First-principles data

Measurements on BAs (F-43m) find a volume of 13.63 Å³/atom (diffraction). cubic boron arsenide was studied in DFT-PBEsol, where its volume equals 13.6 Å³/atom. Within r2SCAN+U, LiCrMo2O8 in P2 is found to have a formation energy of -2.07 eV/atom. LiPF$_6$ (lithium hexafluorophosphate) in P312 was studied in r2SCAN0, where its net magnetic moment equals 0.00 μB/atom. BaAu in Pnma was studied in DFT-PBE, where its density equals 8.12 g/cm³, its energy above competing phases equals -48 meV/atom, its cohesive energy equals 3.21 eV/atom and its states at Fermi level equals 0.65 per eV per atom. Within DFT (r2SCAN), TiWGe$_4$ in P4/mmm is found to have a density of states within about 0.2 eV of the Fermi level of 0.332 states/eV per atom, a Drude plasma energy (mean over directions) of 4.630 eV, a Drude plasma energy (in the basal plane) of 5.022 eV, a Drude plasma energy (along c) of 3.725 eV, a resistivity times mean free path, ρλ (mean over directions) of 14.86 10⁻¹⁶ Ω m² and a resistivity times mean free path, ρλ (in the basal plane) of 12.91 10⁻¹⁶ Ω m². Ag3SCl in R32 was studied in DFT (r2SCAN), where its formation energy equals -0.30 eV/atom. VF$_3$ (vanadium(III) fluoride) in R$\bar{3}$c was studied in r2SCAN+rVV10, where its net magnetic moment equals 0.50 μB/atom. SrOsSi in P4/nmm was studied in r2SCAN+rVV10, where its formation energy equals -0.44 eV/atom. Within r2SCAN+U fit to orders, Monte Carlo, beta-nickel oxalate is found to have a Néel temperature by the fit to orders of 50 K. Within DFT (r2SCAN), Na$_3$Sb$_5$O$_{13}$ in R3m is found to have a density of 5.36 g/cm³, an energy above competing phases of 11 meV/atom and a cohesive energy of 4.21 eV/atom. MgAgAs-type LuPtSb was studied in r2SCAN+rVV10, where its density equals 12.08 g/cm³, its energy above competing phases equals -206 meV/atom and its cohesive energy equals 5.80 eV/atom. RbO$_3$Cl in R3m was studied in DFT-PBEsol, where its lowest optical phonon at the zone centre (negative if imaginary) equals 74.17 cm⁻¹.